DFT results

With DFT-r2SCAN, we obtain for Hf2Pd9Sn in P4/mmm a nearest neighbours (Hf–Pd) of 2.79 Å, a nearest neighbours (Pd–Pd) of 2.80 Å and a nearest neighbours (Pd–Sn) of 2.82 Å. With r²SCAN+rVV10 shifted to the HSE06 gap, we obtain for Ca3PuBr8 in R-3m a refractive index at 589 nm (across c) of 1.96 and a refractive index at 589 nm (along c) of 1.76. With r²SCAN+rVV10, we obtain for CaTl$_2$Cl$_4$ in Pbca an energy above hull of 42 meV/atom, a cohesive energy of 3.61 eV/atom, a density of 4.49 g/cm³ and a formation energy with spin-orbit coupling of -1.817 eV/atom. Calculations on Na2CdSnS4 in I-4 with r²SCAN+rVV10 yield an electron mass (in the ab plane) of 0.34 m_e and an electron mass (along c) of 0.33 m_e. Calculations on C15 Zn$_2$Hf in Fd$\bar{3}$m with vdW-DF3-opt2 yield a volume of 16.0 Å³ per atom. As measured, Zn2Hf (Fd-3m) has a volume of 16.34 Å³/atom (diffraction). Calculations on ZnAgLa in C2/m with DFT-r2SCAN yield a plasma frequency of 3.63 eV, a rms Fermi velocity of 4.09 ×10⁵ m/s, a resistivity times mean free path of 17.6 ×10⁻¹⁶ Ω m², a lowest plasma frequency of 3.04 eV, a highest plasma frequency of 3.99 eV and a resistivity times mean free path along best axis of 16.2 ×10⁻¹⁶ Ω m². Calculations on AlGaN$_2$ in Pmn2$_1$ with DFT-HSE06 yield a calculated least direct gap of 4.30 eV. Calculations on Pt4Ga3Ge in Pm with DFT-r2SCAN yield a mean Bader basin volume (Pt) of 20.3 Å³, a mean Bader basin volume (Ga) of 12.0 Å³ and a mean Bader basin volume (Ge) of 13.4 Å³. Calculations on Co$_2$AcSi$_2$ in P2$_1$/c with DFT-r2SCAN yield a formation energy of -0.58 eV per atom. Calculations on Bi3ScS6 in R-3 with r²SCAN+rVV10 yield an energy above hull of 62 meV/atom, a cohesive energy of 3.86 eV/atom, a density of 5.51 g/cm³ and a formation energy with spin-orbit coupling of -0.731 eV/atom. With DFT-HSE06, we obtain for Ga on Te's site in AgGaTe2 in I-42d a zero phonon line (electron capture at charge 0) of 0.70 eV and a mean phonon energy (electron capture at charge 0) of 15 meV. Calculations on Ga$_2$CuAgO$_4$ in P$\bar{6}$m2 with DFT-r2SCAN yield a volume of 11.4 Å³ per atom.